Computed values

[r²SCAN] ordered AgGa₁.₅Al₀.₅ (C2/m): energy above hull = 100 meV/atom, cohesive energy = 2.90 eV/atom, states at Fermi level = 0.25 per eV per atom, unenhanced Sommerfeld coefficient = 1.74 mJ/(mol K²), density = 6.97 g/cm³
[r²SCAN] alpha-gadolinium molybdate (Gd2Mo3O12): isochoric heat capacity (50 K) = 63 J/(mol K), isochoric heat capacity (100 K) = 150 J/(mol K), isochoric heat capacity (200 K) = 258 J/(mol K), isochoric heat capacity (298 K) = 316 J/(mol K), isochoric heat capacity (600 K) = 386 J/(mol K), isochoric heat capacity (1000 K) = 410 J/(mol K)
[r²SCAN] BeSeO₃·H₂O (P2₁2₁2₁): vibrational entropy (50 K) = 8.8 J/(mol K), vibrational entropy (100 K) = 29.6 J/(mol K), vibrational entropy (200 K) = 72.8 J/(mol K), vibrational entropy (298 K) = 112.0 J/(mol K), vibrational entropy (600 K) = 206.4 J/(mol K), vibrational entropy (1000 K) = 291.2 J/(mol K)
[PBEsol+DMFT] IrPtNi3Al5 (P4mm), -1.2% biaxial strain in the (001) plane: electronic heat capacity coefficient γ = 9.08 mJ/(mol K²)
[PBEsol+DMFT] InNi₂Y (P6₃/mmc): electronic heat capacity coefficient γ = 7.744 mJ/(mol K²)
[PBEsol+DMFT] Rh₂YAs₂ (P4/nmm), (100) slab, 4.2 Å film: electronic heat capacity coefficient γ = 9.420 mJ/(mol K²)
[r²SCAN] PtAl-based alloy with site fractions of 2/12 Ni on the Pt sublattice and 2/12 Ga on the Al sublattice: volume change on forming from the elements = -8.21 %, heat of formation = -0.968 eV/atom, energy above competing phases = 0.024 eV/atom
[r²SCAN] Pt₃CeB (P4mm): energy above hull = 0.0 meV/atom, cohesive energy = 6.41 eV/atom, states at Fermi level = 0.48 per eV per atom, unenhanced Sommerfeld coefficient = 5.65 mJ/(mol K²), density = 14.89 g/cm³, formation energy with spin-orbit coupling = -0.936 eV/atom; vs lab value: Sommerfeld coefficient = 57 mJ/(mol K²) (from the heat capacity)